In the lab, unstrained Gd2O3 (Ia-3) shows a refractive index of 1.96. Within HSE06+BSE, hexagonal Gd2O3 (P-3m1) (+1.8% shear strain between [11-20] and [1-100]) (remark: doubtful) is found to have a binding energy of the lowest direct exciton of 0.784 eV and a refractive index at 589 nm with excitons of 2.100.
Within r2SCAN meta-GGA, SrCu2O2 (No. 141) is found to have a thermal pressure at 300 K (a) of 3.1 MPa/K, a thermal pressure at 300 K (b) of 3.1 MPa/K and a thermal pressure at 300 K (c) of 0.86 MPa/K.
When CoAs (Cmcm) is measured, the volume is 13.43 Å³/atom (diffraction). Within r2SCAN meta-GGA, NiAs-type CoAs is found to have a volume of 13.5 Å³ per atom.
Within r2SCAN meta-GGA, SrCeNi2P2 (No. 164) is found to have a volume of 18.8 Å³ per atom.
Within r2SCAN+rVV10 with HSE06 band edges, a hexagonal Zr(0001) contact to cubic GaP(110) (remark: this method failed a lab check: a barrier's change between two metals on one substrate) is found to have an electron barrier of 1.15 eV and a hole barrier of 1.06 eV.
Cu2SiTe2S (No. 36) was studied in HSE06 hybrid DFT, where its calculated band gap equals 0.97 eV.
Within r2SCAN meta-GGA, SrCo2Ga2B (No. 123) is found to have a colour CIELAB (L*) of 69, a colour CIELAB (a*) of -2, a colour CIELAB (b*) of -1 and a colour CIELAB (C*) of 2.
TaNb (No. 166) was studied in vdW-DF-cx, where its density of states within about 0.4 eV of the Fermi level equals 0.956 states/eV per atom.